| Formula | Space group | System | Method | Remark | Result | experiment |
|---|---|---|---|---|---|---|
| MnRuSi | P-62m | - | DFT (r2SCAN) | - | maximum atomic magnetic moment μ<sub>max</sub> 3.69 Bohr magnetons; μ<sub>0M</sub> 1.17 T; unsigned degree of spin polarisation at E<sub>F</sub> 17 %; energy gain of the FM state over the most stable alternative spin configuration 60 meV per magnetic atom | - |
| AsB<sub>2</sub>Sb | R3m | uniaxial [0001] strain of +3%, laterally clamped | PBE0@PBE | - | theoretical minimum vertical band gap 2.853 eV | - |
| B2 CoAl | Pm-3m | - | DFT (PBEsol) | without LO-TO splitting | maximum zone-center phonon frequency (no LO-TO splitting) 343 cm⁻¹ | - |
| rock-salt mercury sulfide | Fm-3m | - | DFT (PBEsol) | - | formation energy -0.1 eV atom⁻¹ | HgS (P3121): formation enthalpy -58.2 kJ/mol (298 K, red form) |
| BrFeS | Pmn2<sub>1</sub> | - | r2SCAN+rVV10 | - | crystal density 3.75 g/cc; decomposition energy ΔE<sub>d</sub> (compound minus competing phases) 93 meV atom⁻¹; cohesion energy 3.70 eV atom⁻¹ | - |
| lithium-doped Cu<sub>2</sub>O with a dopant concentration of 10^18 cm⁻³, annealed at 400 °C after growth at 900 °C, an anion share of 0.2 and a hydrogen partial pressure of 10^−2 bar | - | - | VASP (PBEsol) | hydrogen from H2 or its compound with the anion, whichever gives it the lower chemical potential | acceptor level above the valence band maximum 0.145 eV | - |
| rock-salt scandium antimonide | - | under 4.5 GPa pressure | DFT-LDA | - | volume 22 Å³ per atom | ScSb (Fm-3m) at ambient pressure: volume 24.87 Å³/atom (diffraction) |
| Fe<sub>2</sub>O<sub>9</sub>RuSr<sub>3</sub> | P4/mmm | double counting: following, kelvin: 600 | PBEsol+DMFT at 600 K | - | magnetic-ion contribution to the states at the poorer edge of the DMFT gap (0 if there is no gap or a wide band sets it) 0.0 % | - |
| zirconium diarsenide | Pnma | - | r2SCAN+rVV10, from the optical spectrum | - | plasma frequency ω<sub>p</sub> of the free electrons 1.88 eV | - |
| CCsF<sub>2</sub>N<sub>2</sub>Y | P4/nmm | - | DFT (r2SCAN) | - | crystal density 3.59 g/cc; cohesion energy 5.58 eV atom⁻¹ | - |
| CrMn<sub>2</sub>O<sub>6</sub> | Cmce | ultrathin sheet, 2 monolayers | PBE+D3(BJ) | - | energy of cleavage 0.3 J/m^2 | - |
| In<sub>3</sub>Li<sub>2</sub> | R-3m | - | DFT (r2SCAN) | - | solar absorptance α<sub>s</sub> (flat surface) 25 %; localised surface plasmon Q factor (−ε<sub>1</sub>/ε<sub>2</sub>) for 532 nm light 1.13; reflectance at 532 nm 77 %; visible light transmission (VLT) at 10 nm film thickness 14 %; difference in reflectivity between polarization directions at a wavelength of 532 nm 6 points; ω<sub>p</sub>,mid/ω<sub>p</sub>,max (principal values) 1 | - |
| KI | Fm-3m | at 1 GPa | GW (G0W0@PBE) | - | theoretical minimum vertical band gap 6.176 eV | KI (rocksalt, Fm-3m) at ambient pressure: band gap 6.0 eV |
| rock-salt KBr | Fm-3m | at 3 GPa | DFT (PBEsol) | doubtful | directionally averaged linear coefficient of thermal expansion (CTE) at 300 K 19.95 ppm/K; Grüneisen parameter at 300 K 1.339 | KBr (Fm-3m) at ambient pressure: linear thermal expansion coefficient 43 10⁻⁶/K (293 to 333 K); KBr (rock salt, Fm-3m) at ambient pressure: Grüneisen parameter 1.448 (single crystal, 300 K) |
| Mn<sub>2</sub>SeTe | P4mm | - | rev-vdW-DF2 | - | cell parameter a 3.629 Å; length of lattice vector c 6.096 Å; crystal density 6.546 g/cc; nearest-neighbor distance averaged over all atoms 2.423 Å; average layer-to-layer distance 6.096 Å | - |
| RhNbO4 | I41md | - | DD-r2SCANH with spin-orbit coupling | - | smallest vertical gap relative to the band gap E<sub>g</sub>, both from DD-r2SCANH 0.02 eV | - |
| BeHf | Pm-3m | - | r2SCAN+rVV10 | - | formation energy -0.1 eV atom⁻¹ | - |
| Cs<sub>2</sub>F<sub>6</sub>RbY | P-1 | - | TASK | - | theoretical energy gap 10.2 eV | - |
| Ca<sub>2</sub>GaSi | Amm2 | - | DFT (r2SCAN) | - | formation energy -0.6 eV atom⁻¹ | - |
| Hg<sub>2</sub>Pb | P6/mmm | - | LAK | - | DOS within ~0.2 eV of E<sub>F</sub> 0.341 states/eV per atom; average electron speed at the Fermi level 10.75 10⁵ m/s | - |
| cubic strontium chloride | - | -1% (110) biaxial strain | DFT (PBEsol) | - | wavenumber of the lowest-lying optical phonon at the Brillouin zone centre (negative if imaginary) 140.3 cm⁻¹; average κ<sub>L</sub> at 300 K 3.002 W/(m·K); orientation-averaged phonon thermal conductivity at 300 K for isotopically pure material 3.026 W/(m·K) | unstrained SrCl2 (Fm-3m): thermal conductivity 2.2074 W/(m K) (ceramic, 299.01 K, 99% dense, hot pressed with 3 vol% TiO2, corrected for radiation and TiO2, radial heat flow) |
| CdPRb<sub>6</sub> | P3m1 | - | DFT (r2SCAN) | - | r2SCAN resistivity of a square wire of width 8 nm at 300 K 21.1 μΩ cm | - |
| Sb<sub>4</sub>Se<sub>3</sub>Sn<sub>2</sub>Te<sub>2</sub> | R-3m | - | DFT (PBE) | - | crystal density 6.03 g/cc; decomposition energy ΔE<sub>d</sub> (compound minus competing phases) 6 meV atom⁻¹; cohesion energy 2.95 eV atom⁻¹; D(E<sub>F</sub>) 0.022 per eV per atom | - |
| rutile tin dioxide | - | -1.5% biaxial strain in (001), no Poisson relaxation | HSE03 | - | theoretical energy gap 2.8 eV | SnO2 (P42/mnm): band gap 3.6 eV (n-type) |